Calculated properties

[DFT (r2SCAN)] intermetallic Sc4RhGa2Al (R-3m): E_hull = 96 meV/atom, cohesive energy = 4.53 eV atom⁻¹, D(E_F) = 0.40 per eV per atom, unrenormalized Sommerfeld coefficient γ_0 = 7.52 mJ/(mol K²), crystallographic density D_x = 5.09 g/cc
[r2SCAN+rVV10] silver bismuth platinum telluride AgBiPtTe3 (Pnma): E_hull = 65 meV/atom, cohesive energy = 3.46 eV atom⁻¹, D(E_F) = 0.18 per eV per atom, unrenormalized Sommerfeld coefficient γ_0 = 2.52 mJ/(mol K²), crystallographic density D_x = 9.10 g/cc, SOC-corrected formation energy = -0.193 eV atom⁻¹
[r2SCAN+U] copper iron oxide Cu2FeO4 (I41/amd): E_hull = 100 meV/atom, D(E_F) = 0.36 per eV per atom, unrenormalized Sommerfeld coefficient γ_0 = 5.95 mJ/(mol K²), crystallographic density D_x = 5.34 g/cc
[DFT (r2SCAN)] cupric telluride (CuTe) (C2/m): E_hull = 17 meV/atom, cohesive energy = 3.16 eV atom⁻¹, D(E_F) = 0.52 per eV per atom, unrenormalized Sommerfeld coefficient γ_0 = 2.44 mJ/(mol K²), crystallographic density D_x = 6.80 g/cc, SOC-corrected formation energy = -0.073 eV atom⁻¹ [expt.: CuTe (Pmmn): cohesive energy = 578 kJ/mol (heats of formation), formation enthalpy = -23.19 kJ/mol (powder, 298 K, high-speed emf); CuTe (orthorhombic, Pmmn): density = 7.09 g/cm³ (298 K)]
[DFT (r2SCAN)] intermetallic LaMgIn2 (Fm-3m): E_hull = 91 meV/atom, cohesive energy = 3.06 eV atom⁻¹, D(E_F) = 0.50 per eV per atom, unrenormalized Sommerfeld coefficient γ_0 = 4.68 mJ/(mol K²), crystallographic density D_x = 6.08 g/cc
[DFT (r2SCAN)] yttrium gallium germanide Y4Ga5Ge2 (P2/m): E_hull = 91 meV/atom, cohesive energy = 4.21 eV atom⁻¹, D(E_F) = 0.45 per eV per atom, unrenormalized Sommerfeld coefficient γ_0 = 11.7 mJ/(mol K²), crystallographic density D_x = 5.97 g/cc
[DFT (r2SCAN)] intermetallic Pr2MgNi2 (P4/mbm): E_hull = 0.0 meV/atom, D(E_F) = 0.66 per eV per atom, unrenormalized Sommerfeld coefficient γ_0 = 7.85 mJ/(mol K²), crystallographic density D_x = 6.34 g/cc
[DFT (r2SCAN)] lanthanum tin oxide La5Sn3O (I4/mcm): E_hull = 0.0 meV/atom, cohesive energy = 5.02 eV atom⁻¹, D(E_F) = 0.47 per eV per atom, unrenormalized Sommerfeld coefficient γ_0 = 9.90 mJ/(mol K²), crystallographic density D_x = 6.38 g/cc, SOC-corrected formation energy = -1.437 eV atom⁻¹
[r2SCAN+rVV10] Ba2InTeSe5 (Cmc21): E_hull = 45 meV/atom, cohesive energy = 3.85 eV atom⁻¹, D(E_F) = 0.07 per eV per atom, unrenormalized Sommerfeld coefficient γ_0 = 1.44 mJ/(mol K²), crystallographic density D_x = 5.53 g/cc, SOC-corrected formation energy = -1.276 eV atom⁻¹
[DFT (r2SCAN)] intermetallic Zr5Mn4Ir (P4/mmm): E_hull = 141 meV/atom, cohesive energy = 5.04 eV atom⁻¹, D(E_F) = 0.83 per eV per atom, unrenormalized Sommerfeld coefficient γ_0 = 19.6 mJ/(mol K²), crystallographic density D_x = 7.73 g/cc, SOC-corrected formation energy = -0.189 eV atom⁻¹
[DFT (r2SCAN)] tantalum germanide Ta10Ge7 (P-31m): E_hull = 52 meV/atom, cohesive energy = 6.62 eV atom⁻¹, D(E_F) = 0.46 per eV per atom, unrenormalized Sommerfeld coefficient γ_0 = 18.7 mJ/(mol K²), crystallographic density D_x = 13.73 g/cc, SOC-corrected formation energy = -0.347 eV atom⁻¹
[DFT (r2SCAN)] V5Mn4Ga (P4/mmm): E_hull = 48 meV/atom, cohesive energy = 4.12 eV atom⁻¹, D(E_F) = 0.73 per eV per atom, unrenormalized Sommerfeld coefficient γ_0 = 17.1 mJ/(mol K²), crystallographic density D_x = 6.62 g/cc
[DFT (r2SCAN)] intermetallic SrMg12 (I4/mmm): E_hull = 6 meV/atom, cohesive energy = 1.75 eV atom⁻¹, D(E_F) = 0.34 per eV per atom, unrenormalized Sommerfeld coefficient γ_0 = 10.5 mJ/(mol K²), crystallographic density D_x = 1.95 g/cc
[DFT (r2SCAN)] LaRuC2 (Cmcm): E_hull = 26 meV/atom, cohesive energy = 6.63 eV atom⁻¹, D(E_F) = 0.51 per eV per atom, unrenormalized Sommerfeld coefficient γ_0 = 4.84 mJ/(mol K²), crystallographic density D_x = 7.64 g/cc
[DFT (r2SCAN)] intermetallic In3Ga2Sn4 (C2/c): E_hull = 101 meV/atom, cohesive energy = 2.78 eV atom⁻¹, D(E_F) = 0.36 per eV per atom, unrenormalized Sommerfeld coefficient γ_0 = 7.65 mJ/(mol K²), crystallographic density D_x = 6.68 g/cc, SOC-corrected formation energy = 0.102 eV atom⁻¹
[DFT (r2SCAN)] barium cobalt germanide BaCoGe (C2/m): E_hull = 124 meV/atom, cohesive energy = 3.90 eV atom⁻¹, D(E_F) = 0.35 per eV per atom, unrenormalized Sommerfeld coefficient γ_0 = 2.52 mJ/(mol K²), crystallographic density D_x = 5.74 g/cc